ZnFe (Pm-3m, cubic) was studied in SevenNet-0 (machine-learned potential), where its mean atomic volume equals 12.4 Å^3/atom.
Na2SrSn4 (C2/c) was studied in r2SCAN meta-GGA, where its mean atomic volume equals 30.3 Å^3/atom. As measured, Na2SrSn4 (C2/c) has a volume of 30.15 Å³/atom (293 K, diffraction).
V2WTaC4 (C2/m, monoclinic) was studied in DFT (PBEsol), where its mean atomic volume equals 9.7 Å^3/atom.
PuAg6F12 (R-3, rhombohedral) was studied in r2SCAN meta-GGA, where its mean atomic volume equals 15.8 Å^3/atom.
NiSc3 (Cmcm, orthorhombic) (under biaxial strain of -1.5% in the (001) plane) was studied in r2SCAN meta-GGA, where its mean atomic volume equals 20.5 Å^3/atom.
GaRu5Ta4 (P4/mmm, tetragonal) was studied in r2SCAN meta-GGA, where its mean atomic volume equals 15.3 Å^3/atom.
Within r2SCAN meta-GGA, SrCl2O6 (Fdd2, orthorhombic) is found to have a mean atomic volume of 15.1 Å^3/atom.
CdCu3O4 (Pm-3n, cubic) was studied in r2SCAN+U, where its mean atomic volume equals 10.7 Å^3/atom.
Mo2C (P-3m1, trigonal) was studied in DFT (PBEsol), where its mean atomic volume equals 12.3 Å^3/atom.
Within r2SCAN meta-GGA, Ga2InMnTi4 (P4/mmm, tetragonal) is found to have a mean atomic volume of 16.6 Å^3/atom.
Within r2SCAN meta-GGA, Cr2ScLiO8 (I-4m2, tetragonal) is found to have a mean atomic volume of 11.5 Å^3/atom.
A random substitutional alloy of BiFe0.25Al0.75O3 (R3c, rhombohedral) was studied in r2SCAN+U, where its mean atomic volume equals 11.5 Å^3/atom.
FeCo2NiN (P4/mmm) was studied in TM, where its mean atomic volume equals 10.2 Å^3/atom.
Within DFT (PBEsol), Ti3Ta2NbGe4 (Amm2) (+2% biaxial strain in the (001) plane) is found to have a mean atomic volume of 16.3 Å^3/atom.
Within r2SCAN+U, a random substitutional alloy of LaV0.875Sc0.125O3 (P21/c, monoclinic) is found to have a mean atomic volume of 12.3 Å^3/atom.
Rb6SiF12 (R-3, rhombohedral) was studied in r2SCAN meta-GGA, where its mean atomic volume equals 20.7 Å^3/atom.